| Compound | Symmetry | experiment | Theory | Remark | Result |
|---|---|---|---|---|---|
| Ba2Bi3 | Immm | - | r2SCAN+rVV10 | - | C_V at 50 K 92.5 J/(mol K); C_V at 100 K 115.0 J/(mol K); C_V at 200 K 122.0 J/(mol K); C_V at 298 K 123.5 J/(mol K); C_V at 600 K 124.5 J/(mol K); C_V at 1000 K 124.5 J/(mol K) |
| Ce2O3 | P-3m1 | standard entropy = 150.6 J/(mol K) (hexagonal) | r2SCAN+U | - | S_vib at 50 K 12.0 J/(mol K); S_vib at 100 K 39.0 J/(mol K); S_vib at 200 K 91.5 J/(mol K); S_vib at 298 K 132.0 J/(mol K); S_vib at 600 K 212.0 J/(mol K); S_vib at 1000 K 274.5 J/(mol K) |
| Rh2Ag | P-3m1 | - | PBEsol+DMFT | - | electronic specific heat coefficient 9.732 mJ/(mol K²) |
| Ho3Ir4Ge13 | Pm-3n | - | r2SCAN | 4f levels left out | convex hull distance ΔE_hull 59 meV atom⁻¹; DOS at the Fermi level 0.34 per eV per atom; band-structure Sommerfeld coefficient γ_band 15.8 mJ/(mol K²); mass density 10.19 g/cm^3; formation energy per atom including spin-orbit coupling -0.502 eV/atom |
| Ti5VMn6 | Immm | - | r2SCAN | - | convex hull distance ΔE_hull 6 meV atom⁻¹; cohesive energy per atom 4.09 eV/atom; DOS at the Fermi level 0.83 per eV per atom; band-structure Sommerfeld coefficient γ_band 23.5 mJ/(mol K²); mass density 6.26 g/cm^3 |
| Sc6RuTe2 | P-62m | - | PBEsol+DMFT | - | electronic specific heat coefficient 22.149 mJ/(mol K²) |
| Y2Co3NiP4 | P-4m2 | - | r2SCAN | - | convex hull distance ΔE_hull 22 meV atom⁻¹; cohesive energy per atom 5.09 eV/atom; DOS at the Fermi level 0.32 per eV per atom; band-structure Sommerfeld coefficient γ_band 7.6 mJ/(mol K²); mass density 6.44 g/cm^3 |
| Ir2Pt | Immm | - | r2SCAN | - | lowest optical phonon frequency at Γ (imaginary shown as negative) 108.1 cm-1; mean coefficient of linear thermal expansion at T = 300 K 7.271 ppm/°C; mode-averaged Grüneisen parameter at T = 300 K 2.630; C_p at 300 K 75.90 J/(mol K); entropy at 298.15 K 113.49 J/(mol K) |
| Th3P4-type U3As4 | I-43d | Sommerfeld coefficient = 249.2 mJ/(mol K²), formation enthalpy = -720 kJ/mol (298 K) | r2SCAN | - | convex hull distance ΔE_hull 0.0 meV atom⁻¹; cohesive energy per atom 5.06 eV/atom; DOS at the Fermi level 0.45 per eV per atom; band-structure Sommerfeld coefficient γ_band 7.42 mJ/(mol K²); mass density 10.56 g/cm^3; formation energy per atom including spin-orbit coupling -1.097 eV/atom |
| ordered SrZn2In1.5Al0.5 | P-4m2 | - | r2SCAN | - | convex hull distance ΔE_hull 60 meV atom⁻¹; cohesive energy per atom 2.37 eV/atom; DOS at the Fermi level 0.37 per eV per atom; band-structure Sommerfeld coefficient γ_band 4.30 mJ/(mol K²); mass density 5.83 g/cm^3 |
| Co4Pd3 | R-3m | - | PBEsol+DMFT | - | electronic specific heat coefficient 143.29 mJ/(mol K²) |
| Ta2Fe3Ru | P63/mmc | - | r2SCAN | - | convex hull distance ΔE_hull 55 meV atom⁻¹; cohesive energy per atom 6.16 eV/atom; DOS at the Fermi level 0.92 per eV per atom; band-structure Sommerfeld coefficient γ_band 13.02 mJ/(mol K²); mass density 12.52 g/cm^3; formation energy per atom including spin-orbit coupling -0.136 eV/atom |
| Ti4CdAg | P4/mmm | - | PBEsol+DMFT | - | electronic specific heat coefficient 12.054 mJ/(mol K²) |
| Be5Ti | P6/mmm | - | PBEsol+DMFT | - | electronic specific heat coefficient 6.288 mJ/(mol K²) |
| Ti4N3 | I4/mmm | - | r2SCAN | - | convex hull distance ΔE_hull 42 meV atom⁻¹; cohesive energy per atom 6.46 eV/atom; DOS at the Fermi level 0.52 per eV per atom; band-structure Sommerfeld coefficient γ_band 8.61 mJ/(mol K²); mass density 5.15 g/cm^3 |
| Hf2TiPd4Sb4 | Pm | - | r2SCAN | - | convex hull distance ΔE_hull 91 meV atom⁻¹; cohesive energy per atom 4.63 eV/atom; DOS at the Fermi level 0.17 per eV per atom; band-structure Sommerfeld coefficient γ_band 4.4 mJ/(mol K²); mass density 9.85 g/cm^3; formation energy per atom including spin-orbit coupling -0.625 eV/atom |